Computed values

According to PBEsol+DMFT, CMo2NTa2 (Pm) has an electronic heat capacity coefficient γ of 6.252 mJ/(mol K²).
At the r²SCAN level, SSb3Sc5 (P6_3/mcm) shows a vibrational entropy (50 K) of 25.2 J/(mol K), a vibrational entropy (100 K) of 93.6 J/(mol K), a vibrational entropy (200 K) of 211.5 J/(mol K), a vibrational entropy (298 K) of 293.4 J/(mol K), a vibrational entropy (600 K) of 444.6 J/(mol K) and a vibrational entropy (1000 K) of 558.0 J/(mol K).
According to r²SCAN, Au2In2Sr (I4/mmm) has an energy above hull of 16 meV/atom, a cohesive energy of 3.31 eV/atom, a states at Fermi level of 0.48 per eV per atom, an unenhanced Sommerfeld coefficient of 5.65 mJ/(mol K²), a density of 9.50 g/cm³ and a formation energy with spin-orbit coupling of -0.640 eV/atom.
At the r²SCAN level, BaSiSnSrZn2 (P3m1) shows an energy above hull of 43 meV/atom, a cohesive energy of 2.99 eV/atom, a states at Fermi level of 0.23 per eV per atom, an unenhanced Sommerfeld coefficient of 3.30 mJ/(mol K²), a density of 5.02 g/cm³ and a formation energy with spin-orbit coupling of -0.536 eV/atom.
At the PBEsol+DMFT level, Co8Sn (I4/mmm) shows an electronic heat capacity coefficient γ of 159.93 mJ/(mol K²).
According to r²SCAN, GaNbZr (I4/mmm) has an energy above hull of 0.0 meV/atom, a cohesive energy of 5.50 eV/atom, a states at Fermi level of 0.86 per eV per atom, an unenhanced Sommerfeld coefficient of 6.06 mJ/(mol K²) and a density of 7.44 g/cm³.
According to r²SCAN, P6Rh7Sr2 (P-42_1m) has an energy above hull of 7 meV/atom, a cohesive energy of 5.14 eV/atom, a states at Fermi level of 0.47 per eV per atom, an unenhanced Sommerfeld coefficient of 16.5 mJ/(mol K²) and a density of 7.08 g/cm³.
At the PET-OMAD-S (machine-learned potential) level, NiO2Pd (I4_122) shows a mean linear thermal expansion coefficient at 300 K of 5.782 10⁻⁶/K, a mean Grüneisen parameter at 300 K of 1.038, a heat capacity at constant pressure at 300 K of 75.88 J/(mol K) and an entropy at 298.15 K of 74.52 J/(mol K).
At the r2SCAN, harmonic level, LiO6SbTe (P-31c) (element: Li) shows a ratio of the lowest phonon gap's upper edge to its lower (1 if there is no gap) by r2SCAN of 1.2, a zero-point energy by r2SCAN of 73.6 meV per atom, a vibrational entropy at 298 K by r2SCAN of 161.1 J/(mol K), a mean frequency of Li's vibrations by r2SCAN of 183 cm⁻¹, a mean force constant of Li by r2SCAN of 16 N/m and a root-mean-square displacement of Li along one axis at 0 K by r2SCAN of 0.1203 Å.
According to r²SCAN, Ag2AlBSe4 (I-4) has a vibrational entropy (50 K) of 50.4 J/(mol K), a vibrational entropy (100 K) of 115.2 J/(mol K), a vibrational entropy (200 K) of 213.6 J/(mol K), a vibrational entropy (298 K) of 281.6 J/(mol K), a vibrational entropy (600 K) of 412.8 J/(mol K) and a vibrational entropy (1000 K) of 512.8 J/(mol K).
According to PBEsol+DMFT, CrMo2O6V (R3) (at 4 GPa) has an electronic heat capacity coefficient γ of 14.66 mJ/(mol K²).
At the r²SCAN level, Co12Nb2P7 (P-6) shows an energy above hull of 0.0 meV/atom, a cohesive energy of 5.04 eV/atom, a states at Fermi level of 0.37 per eV per atom, an unenhanced Sommerfeld coefficient of 18.5 mJ/(mol K²) and a density of 7.85 g/cm³.
At the r²SCAN level, Gd(SO4)F (Pnma) shows an isochoric heat capacity (50 K) of 27.3 J/(mol K), an isochoric heat capacity (100 K) of 61.6 J/(mol K), an isochoric heat capacity (200 K) of 98.7 J/(mol K), an isochoric heat capacity (298 K) of 121.1 J/(mol K), an isochoric heat capacity (600 K) of 152.6 J/(mol K) and an isochoric heat capacity (1000 K) of 165.2 J/(mol K).
According to GGA-PBEsol, NiP2 (P2_1/c) has a lowest optical phonon at the zone centre (negative if imaginary) of 149.6 cm⁻¹, a mean linear thermal expansion coefficient at 300 K of 7.312 10⁻⁶/K, a mean Grüneisen parameter at 300 K of 1.129, a heat capacity at constant pressure at 300 K of 63.60 J/(mol K) and an entropy at 298.15 K of 65.04 J/(mol K). In experiments on NiP2 (C2/c), the standard entropy is 73.3 J/(mol K) (298 K). In experiments on NiP2 (cubic pyrite type, Pa-3), the heat capacity is 66.96 J/(mol K) (ceramic, 303.64 K, calorimetry with 4He cooling).
According to r²SCAN, Pd6Pt3Zn (P2_1/m) has an energy above hull of 14 meV/atom, a cohesive energy of 4.47 eV/atom, a states at Fermi level of 1.38 per eV per atom, an unenhanced Sommerfeld coefficient of 32.4 mJ/(mol K²), a density of 14.45 g/cm³ and a formation energy with spin-orbit coupling of -0.163 eV/atom.
According to r²SCAN, AlCoCuV (F-43m) has an energy above hull of 115 meV/atom, a cohesive energy of 4.44 eV/atom, a states at Fermi level of 0.18 per eV per atom, an unenhanced Sommerfeld coefficient of 1.72 mJ/(mol K²) and a density of 6.86 g/cm³.
According to r²SCAN, LaYAu2 (Amm2) has an energy above hull of 20 meV/atom, a cohesive energy of 4.63 eV/atom, a states at Fermi level of 0.63 per eV per atom, an unenhanced Sommerfeld coefficient of 5.92 mJ/(mol K²), a density of 10.03 g/cm³ and a formation energy with spin-orbit coupling of -0.942 eV/atom.
According to PBEsol+DMFT, HfTiNbN3 (I4mm) has an electronic heat capacity coefficient γ of 5.316 mJ/(mol K²).
At the PBEsol+DMFT level, Ti (Im-3m) shows an electronic heat capacity coefficient γ of 7.035 mJ/(mol K²). Measurements on Ti (P63/mmc) find a Sommerfeld coefficient of 3.4 mJ/(mol K²) (low-temperature calorimetry).
According to r2SCAN, harmonic, Al2In6N10SnZn (P1) has a ratio of the lowest phonon gap's upper edge to its lower (1 if there is no gap) by r2SCAN of 1.34, a zero-point energy by r2SCAN of 69.8 meV per atom and a vibrational entropy at 298 K by r2SCAN of 390 J/(mol K).
At the r²SCAN level, La6Ag5Sn (Immm) shows an energy above hull of 38 meV/atom, a cohesive energy of 3.79 eV/atom, a states at Fermi level of 0.99 per eV per atom, an unenhanced Sommerfeld coefficient of 28.1 mJ/(mol K²), a density of 7.27 g/cm³ and a formation energy with spin-orbit coupling of -0.364 eV/atom.
At the PBEsol+DMFT level, Al3PtTaTi (P6_3mc) shows an electronic heat capacity coefficient γ of 12.456 mJ/(mol K²).
According to r²SCAN, ScYZr2 (Amm2) has an energy above hull of 60 meV/atom, a cohesive energy of 4.83 eV/atom, a states at Fermi level of 0.93 per eV per atom, an unenhanced Sommerfeld coefficient of 8.76 mJ/(mol K²) and a density of 5.09 g/cm³.
At the r²SCAN level, LaPd2Si2 (I4/mmm) shows an isochoric heat capacity (50 K) of 39.5 J/(mol K), an isochoric heat capacity (100 K) of 77.5 J/(mol K), an isochoric heat capacity (200 K) of 107.5 J/(mol K), an isochoric heat capacity (298 K) of 116.0 J/(mol K), an isochoric heat capacity (600 K) of 122.5 J/(mol K) and an isochoric heat capacity (1000 K) of 124.0 J/(mol K).
At the r²SCAN level, Al17W4 (C2/c) shows an energy above hull of 8 meV/atom, a cohesive energy of 4.60 eV/atom, a states at Fermi level of 0.23 per eV per atom, an unenhanced Sommerfeld coefficient of 11.6 mJ/(mol K²), a density of 6.22 g/cm³ and a formation energy with spin-orbit coupling of -0.165 eV/atom.
At the r²SCAN level, MoNiTi2 (P4/mmm) shows an energy above hull of 21 meV/atom, a cohesive energy of 5.17 eV/atom, a states at Fermi level of 0.65 per eV per atom, an unenhanced Sommerfeld coefficient of 6.12 mJ/(mol K²) and a density of 7.19 g/cm³.
According to PBEsol+DMFT, MoV (Fd-3m) has an electronic heat capacity coefficient γ of 4.482 mJ/(mol K²).
According to r²SCAN, Ba4InBi (C2/c) has an energy above hull of 58 meV/atom, a cohesive energy of 2.82 eV/atom, a states at Fermi level of 0.39 per eV per atom, an unenhanced Sommerfeld coefficient of 5.52 mJ/(mol K²), a density of 4.93 g/cm³ and a formation energy with spin-orbit coupling of -0.674 eV/atom.
At the r²SCAN level, IrNi2Pt3 (Cmmm) shows an energy above hull of 77 meV/atom, a cohesive energy of 5.61 eV/atom, a states at Fermi level of 1.12 per eV per atom, an unenhanced Sommerfeld coefficient of 15.78 mJ/(mol K²), a density of 18.12 g/cm³ and a formation energy with spin-orbit coupling of -0.030 eV/atom.
According to PBEsol+DMFT, Co9FeZn2 (P4/mmm) has an electronic heat capacity coefficient γ of 177.7 mJ/(mol K²).
At the r²SCAN level, InPdPt6 (P4/mmm) shows an energy above hull of 13 meV/atom, a cohesive energy of 5.30 eV/atom, a states at Fermi level of 1.07 per eV per atom, an unenhanced Sommerfeld coefficient of 20.24 mJ/(mol K²), a density of 18.44 g/cm³ and a formation energy with spin-orbit coupling of -0.206 eV/atom.
At the PBEsol, harmonic, at constant volume level, cubic perovskite KO3Ta shows a harmonic heat capacity at 298 K by PBEsol of 101.0 J/(mol K). In the lab, it shows a heat capacity of 100 J/(mol K) (powder, 303.15 K, differential scanning calorimetry).